- low-temperature monoclinic bismuth phosphate: DFT-r2SCAN computed bandgap energy 4.44 eV; vs measured: optical gap = 3.8 eV (from a Tauc plot for an indirect gap, at an unstated temperature, by diffuse reflectance, on a powder)
- orthorhombic aluminium oxychloride (No. 29): r2SCAN+D4 V/N 18.6 Å3/atom; vs measured: AlOCl (Pmmn): volume = 16.71 Å³/atom (diffraction)
- B3 beryllium selenide: DFT-PBEsol V/N 16.9 Å3/atom
- orthorhombic CCaClNS (No. 62): r2SCAN+rVV10 V/N 18.7 Å3/atom